DFT results

1. Li4Pt3O8 (P4_332, no. 212): r²SCAN volume 10.1 Å³/atom
2. Tl2BrF (I4/mcm, no. 140): rev-vdW-DF2 volume 27.8 Å³/atom
3. Sr2N (R-3m): PBEsol volume 28.9 Å³/atom
4. RbCaN (P4/nmm, no. 129): r²SCAN volume 22.0 Å³/atom
5. rock-salt cesium fluoride (Fm-3m, no. 225): LDA volume 24.7 Å³/atom [experiment: volume = 27.11 Å³/atom (diffraction)]
6. K2Zn(SO3)2 (R-3m, no. 166): r²SCAN volume 13.6 Å³/atom
7. copper(I) tetracyanoborate (P-43m, no. 215): PBE volume 16.0 Å³/atom
8. β-lead dioxide (P4_2/mnm, no. 136): r²SCAN volume 14.2 Å³/atom [experiment: volume = 13.88 Å³/atom (diffraction)]